Computed values

[r²SCAN] magnesium platinum copper silicide (Mg2Pt3CuSi4) [P-4m2]: energy above the hull (EAH) = 98 meV atom⁻¹, cohesive energy (E_coh) = 4.84 eV atom⁻¹, DOS at EF = 0.41 per eV per atom, γ_band = 9.8 mJ/(mol K²), density = 8.48 g/cm3, formation energy per atom including spin-orbit coupling = -0.530 eV atom⁻¹
[r²SCAN] Ta-Nb-Rh-Cu compound TaNbRhCu [Pmmm]: energy above the hull (EAH) = 100 meV atom⁻¹, cohesive energy (E_coh) = 6.13 eV atom⁻¹, DOS at EF = 0.72 per eV per atom, γ_band = 6.84 mJ/(mol K²), density = 12.07 g/cm3, formation energy per atom including spin-orbit coupling = -0.204 eV atom⁻¹
[r²SCAN] SrPd2SbAs [I4/mmm]: energy above the hull (EAH) = 20 meV atom⁻¹, cohesive energy (E_coh) = 3.91 eV atom⁻¹, DOS at EF = 0.40 per eV per atom, γ_band = 4.65 mJ/(mol K²), density = 7.54 g/cm3, formation energy per atom including spin-orbit coupling = -0.826 eV atom⁻¹
[r²SCAN] niobium arsenide (NbAs) [P63/mmc]: energy above the hull (EAH) = 77 meV atom⁻¹, cohesive energy (E_coh) = 5.37 eV atom⁻¹, DOS at EF = 0.45 per eV per atom, γ_band = 2.12 mJ/(mol K²), density = 7.93 g/cm3; vs experimental value: NbAs (I41md): Sommerfeld coefficient 0.09 mJ/(mol K²) (below 7 K, by thermal relaxation calorimetry, on three single crystals together); NbAs (tetragonal, I41md): density 7.93 g/cm³
[r²SCAN] titanium molybdenum zinc carbide (Ti4Mo2Zn3C3) [C2/c]: energy above the hull (EAH) = 103 meV atom⁻¹, cohesive energy (E_coh) = 5.26 eV atom⁻¹, DOS at EF = 0.69 per eV per atom, γ_band = 19.4 mJ/(mol K²), density = 6.34 g/cm3
[r²SCAN] Pd4Zn3 [R-3]: energy above the hull (EAH) = 13 meV atom⁻¹, cohesive energy (E_coh) = 3.51 eV atom⁻¹, DOS at EF = 0.39 per eV per atom, γ_band = 6.51 mJ/(mol K²), density = 10.46 g/cm3
[r²SCAN] Y6AsSe5 [C2/m]: energy above the hull (EAH) = 0.0 meV atom⁻¹, cohesive energy (E_coh) = 5.36 eV atom⁻¹, DOS at EF = 0.42 per eV per atom, γ_band = 12.0 mJ/(mol K²), density = 5.76 g/cm3
[r²SCAN] Sc-Ta-Fe-Ru compound ScTaFeRu [P4mm]: energy above the hull (EAH) = 58 meV atom⁻¹, cohesive energy (E_coh) = 6.08 eV atom⁻¹, DOS at EF = 0.30 per eV per atom, γ_band = 2.88 mJ/(mol K²), density = 10.32 g/cm3, formation energy per atom including spin-orbit coupling = -0.351 eV atom⁻¹
[r²SCAN] HoRh3C [Pm-3m]: energy above the hull (EAH) = 20 meV atom⁻¹, DOS at EF = 0.09 per eV per atom, γ_band = 1.05 mJ/(mol K²), density = 11.4 g/cm3
[r²SCAN] Cr3B2 [P4/mbm]: energy above the hull (EAH) = 34 meV atom⁻¹, cohesive energy (E_coh) = 4.87 eV atom⁻¹, DOS at EF = 0.66 per eV per atom, γ_band = 7.75 mJ/(mol K²), density = 6.64 g/cm3; vs experimental value: Cr3B2 (phase not stated): density 6.1 g/cm³
[r²SCAN] thorium chromium carbide (Th2Cr2C3) [C2/m]: energy above the hull (EAH) = 45 meV atom⁻¹, cohesive energy (E_coh) = 6.20 eV atom⁻¹, DOS at EF = 0.44 per eV per atom, γ_band = 7.35 mJ/(mol K²), density = 9.67 g/cm3, formation energy per atom including spin-orbit coupling = -0.245 eV atom⁻¹
[r²SCAN+rVV10] cesium cerium thorium sulfide (Cs3Ce2ThS6) [C2/m]: energy above the hull (EAH) = 12 meV atom⁻¹, cohesive energy (E_coh) = 5.06 eV atom⁻¹, DOS at EF = 0.59 per eV per atom, γ_band = 16.7 mJ/(mol K²), density = 4.92 g/cm3, formation energy per atom including spin-orbit coupling = -2.070 eV atom⁻¹
[r²SCAN] CrAu6Al2 [Fmmm]: energy above the hull (EAH) = 2 meV atom⁻¹, cohesive energy (E_coh) = 3.72 eV atom⁻¹, DOS at EF = 0.25 per eV per atom, γ_band = 5.40 mJ/(mol K²), density = 14.41 g/cm3, formation energy per atom including spin-orbit coupling = -0.269 eV atom⁻¹
[r²SCAN] Mg-Hf-Bi compound Mg14HfBi [P-6m2]: energy above the hull (EAH) = 78 meV atom⁻¹, cohesive energy (E_coh) = 2.02 eV atom⁻¹, DOS at EF = 0.51 per eV per atom, γ_band = 19.2 mJ/(mol K²), density = 3.32 g/cm3, formation energy per atom including spin-orbit coupling = 0.024 eV atom⁻¹
[r²SCAN] Fe-Co compound FeCo2 [P-3m1]: energy above the hull (EAH) = 22 meV atom⁻¹, cohesive energy (E_coh) = 4.83 eV atom⁻¹, DOS at EF = 0.82 per eV per atom, γ_band = 5.79 mJ/(mol K²), density = 8.55 g/cm3
[r²SCAN] Hf3NiRu2GaAl2 [Amm2]: energy above the hull (EAH) = 60 meV atom⁻¹, cohesive energy (E_coh) = 5.83 eV atom⁻¹, DOS at EF = 0.54 per eV per atom, γ_band = 11.52 mJ/(mol K²), density = 10.47 g/cm3, formation energy per atom including spin-orbit coupling = -0.683 eV atom⁻¹